Computed values

[HSE06] ScTaP2 (scandium tantalum phosphide) (space group #166): volume = 16.9 Å³/atom
[r2SCAN+D3(BJ)] Pt3TeSe5 (space group #146): volume = 21.6 Å³/atom
[PBEsol] Nb2Mo3 intermetallic (space group #69) (remark: doubtful: it relaxed to a cell whose proportions differ from the given one's by over 8%): volume = 16.1 Å³/atom
[revPBE] europium hexaboride (space group #221): volume = 10.4 Å³/atom [measured: volume = 10.51 Å³/atom (diffraction)]